Calculations on magnesium germanium phosphide in I-42d, tetragonal (+2.25% shear strain between [100] and [001]) with SCAN yield a theoretical minimum direct band gap of 1.684 eV. When unstrained MgGeP2 (sphalerite, F-43m) is measured, the band gap is 2.0 eV.
With r2SCAN+rVV10, we obtain for AgIn3Sb2Te2 in P-4m2, tetragonal an atomic volume of 34.1 Å³/atom.
Calculations on CaClPSr in P3m1, trigonal with DFT-PBEsol yield a wavenumber of the lowest-lying optical phonon at the Brillouin zone centre (negative if imaginary) of 103.7 cm⁻¹, an orientationally averaged electronic relative permittivity ε_r,∞ of 4.767, an average κ_L at 300 K of 4.793 W/mK, a lattice thermal conductivity κ_⊥ (normal to c) at 300 K of 5.789 W/mK, a c-axis lattice thermal conductivity at 300 K of 2.801 W/mK and a κ_l,avg (300 K, no isotope scattering) of 4.836 W/mK.
Calculations on cadmium selenide in P3_121, trigonal with DFT-r2SCAN yield an atomic volume of 25.4 Å³/atom. Experiment gives CdSe (P63mc) a volume of 28.05 Å³/atom (diffraction).
With DFT-r2SCAN, we obtain for AgSc2CSn in P4/mmm an a-axis length of 4.511 Å, a unit-cell parameter c of 4.440 Å, a ρ of 6.038 g/cm3 and an avg. NN distance r_NN of 2.423 Å.
With r2SCAN+U+rVV10, we obtain for cobalt(II) tetrachloroaluminate in C2/c, monoclinic a Néel temperature T_N of 0.54 K, a mean-field estimate of the ordering temperature of 1.0 K and a Weiss constant θ of -1.3 K.
Calculations on GeLa2Pt5 in Cm, monoclinic with DFT-r2SCAN yield a V_zz at the Ge nucleus of 6.10 ×10²¹ V/m², a (V_xx − V_yy)/V_zz at the Ge site of 0.91, a Ge quadrupolar coupling magnitude of 28.9 MHz and a highest Ge NQR frequency of 4.48 MHz.
With DFT-r2SCAN, we obtain for Cd2CuO8P2 in P-1, triclinic (at 600 K) a phonon frequency below which 50% of the heat is carried for a grain size of 100 nm of 58 cm⁻¹ and a phonon frequency below which 90% of the heat is carried for a grain size of 100 nm of 225 cm⁻¹.
Calculations on O4PtRh in P2/m, monoclinic with DFT-r2SCAN yield an E_f of -0.78 eV per atom.
With DFT-r2SCAN, we obtain for MnP2Pd7 in I4/mmm, tetragonal a magnetic moment per atom of 0.47 μB/atom.
With r2SCAN+U, we obtain for Al15Fe9O32 in C2, monoclinic a m*_DOS (electrons) of 15 m0, an effective density of states at the conduction band edge at 300 K of 1.5e+21 cm⁻³, a separation between the lowest conduction band and the next one of the same spin of 0.00 eV, an effective mass (holes) of 49 m0, a m_h* (DOS) of 18 m0 and an effective valence band density of states (300 K) of 2e+21 cm⁻³.
Calculations on Ag2Tl in Cmcm, orthorhombic with PET-OMAD-S (machine-learned potential) yield a wavenumber of the lowest-lying optical phonon at the Brillouin zone centre (negative if imaginary) of 53.55 cm⁻¹.
Calculations on Ni5Pt in P-6m2, hexagonal (-1.5% biaxial strain in the (0001) plane) with MEAM (force field) (remark: without LO-TO splitting) yield a highest phonon wavenumber at q = 0 (without LO–TO splitting) of 294 cm⁻¹.
With r2SCAN+rVV10, we obtain for C16H13F6N5O in P1 an E_f of -0.39 eV per atom.
Calculations on HfS4Sn in P2/m, monoclinic with r2SCAN+rVV10 shifted to the HSE06 gap yield a refractive index n for 589 nm light polarised at 4° to the c axis of 2.67, a real part of the refractive index for E ∥ b at 589 nm of 3.31 and a RI at 589 nm (almost normal to the bc plane) of 3.67.
Calculations on the interface of AlSb0.25As0.75 with Ga0.5In0.5As, strained to InP (001) with HSE06 with spin–orbit coupling yield a conduction band offset (second layer relative to the first layer) of -0.669 eV, a valence band offset (first layer relative to the second layer) of -0.178 eV, a theoretical band gap E_g of the first layer of 1.500 eV and a theoretical band gap E_g of the second layer of 0.652 eV.